Calculated properties

compound; space group; system; theory; result; experimental value
SnSe doped to 10^18.9 cm⁻³ with silver and grown at 475 °C with the anion chemical potential a fraction 1 of the way from the anion-poor to the anion-rich limit; -; -; VASP (PBEsol with hybrid band edges); "log10 of the hole concentration in cm⁻³ 19.10; thermal ionisation energy of the acceptor 0.00916 eV; log10 of the compensating charge density in e/cm³ 15.99; dopant chemical potential relative to saturation -0.0407 eV"; -
CoF3; C2/c; -; r2SCAN+U; "max. AM spin splitting 0.26 eV; avg. altermagnetic splitting ΔE_avg 0.056 eV; energy of the lowest non-altermagnetic order relative to the lowest altermagnetic order 29.5 meV per magnetic atom"; -
rock-salt ScAs; Fm-3m; -; PBEsol; "average DOS within approximately ±0.2 eV of the Fermi level 0.138 states/eV per atom; Drude ħω_p (rms average over x, y and z) 3.126 eV; direction-averaged ρλ 37.44 10⁻¹⁶ Ω m²"; -
germanium diiodide (GeI2); R-3m; 2D form, 1 ML; LDA; cleavage energy 0.14 J m⁻²; -
L12 TaCo3; Pm-3m; -; PBE; calculated electronic band gap 0.00 eV; -
Rh3Co/Rh(111) under −1% strain; -; -; our DFT code (PBE); "ε_d − E_F -1.90 eV; lowest second-layer exchange energy -0.36 eV; height of OH above the scaling line -0.01 eV; overpotential for oxygen electroreduction 1.43 V"; -
Tc2OsC; P63/mmc; -; r2SCAN; V/N 11.9 Å³ per atom; -
Cu3RhN; Pm-3m; -; PBEsol; largest local spin magnetic moment μ_spin 0.000 μ_B; -
InAl2P2As; P3m1; -; GFN1-xTB (tight binding); lowest optical phonon frequency at Γ (imaginary shown as negative) 33.37 cm⁻¹; -
silver bismuth sulfide (AgBiS2); R-3m; -; HSE06; ΔH_f -0.26 eV atom⁻¹; AgBiS2 (phase not stated): formation enthalpy = -118.6 kJ/mol, or -0.3073 eV/atom (298 K, EMF)
lime (calcium oxide); -; -; LDA; "Voigt–Reuss–Hill shear modulus 86.95 GPa; VRH Young's modulus 213.0 GPa; stiffness matrix element C11 260.9 GPa; stiffness matrix element C12 63.13 GPa; stiffness matrix element C44 79.78 GPa; largest normal-mode wavenumber at the simulation cell's Brillouin-zone center 393.1 cm⁻¹"; shear modulus = 76.1 GPa (lime, ultrasonic), Young's modulus = 200 GPa (ceramic), C11 = 223 GPa (NaCl type, single crystal, 298 K), C12 = 59 GPa (NaCl type, single crystal, 298 K, adiabatic), C44 = 80.6 GPa (298 K, quoted from Dragoo and Spain)
Mn3FeSb4; Cmce; transition: Curie; PBE force theorem; "Curie-Weiss temperature Θ_CW from force-theorem exchange parameters 506 K; spin-wave bandwidth (magnetic force theorem) 198 meV"; -
BaCa2I3Br3; P2/m; -; PBE; calculated electronic band gap 3.83 eV; -
GaBPSb; P3m1; ε_[0001] = -4.5%, uniaxial; PBE; calculated E_g^dir 0.427 eV; -
InBN2; P-4m2; +1% biaxial strain in (110), no Poisson relaxation; SevenNet-0 (machine-learned potential); "energy difference ΔE with respect to the unstrained lattice 2.492 meV atom⁻¹; ⟨σ_∥⟩ (tension positive) 3.811 GPa"; -
AlV2O4; I41md; -; r2SCAN+U; "calculated density 4.54 g cm⁻³; formation energy with respect to competing phases -52 meV atom⁻¹"; -